Calculated properties

When PuLiRb2Cl6 in Fm-3m, No. 225 is calculated with r2SCAN+rVV10, the mean atomic volume is 28.1 A^3/atom.

When Ga2MgBr2Cl6 in P-3, No. 147 is calculated with HSE06 hybrid DFT, the calculated minimum direct band gap is 4.77 eV and the calculated SOC-corrected band gap is 4.57 eV.

When FeMnTi in Imma, No. 74 is calculated with r2SCAN meta-GGA, the B0 is 125 GPa.

When B2AsP in I-42d, No. 122 is calculated with r2SCAN meta-GGA, the me* in the ab plane is 0.24 m_e and the electron effective mass along c is 0.80 m_e.

We ran PET-OMat-S (machine-learned potential) on SrP in C2/m, No. 12 and found that its mean atomic volume is 26.8 A^3/atom. Measurements on SrP (P-62m) find a volume of 28.14 Å³/atom (diffraction).

When F on Se's site in TbErAg2Se4 in Cmm2 (site 4d at 0.2 0 0.72, in the growth that favours it most) is calculated with r2SCAN with HSE06 band edges (remark: further charges may be stable), the formation energy ΔEf with the Fermi level at the center of the bandgap is 2.02 eV.

When CdH2 in Pbcn, No. 60 is calculated with vdW-DF-C09, the effective mass of electrons is 0.24 m_e.

When Ga5ZnAg6 in C2/m, No. 12 is calculated with r2SCAN meta-GGA, the real part of the dielectric function at 633 nm is -26 and the optical dielectric constant (imaginary part, 633 nm) is 18.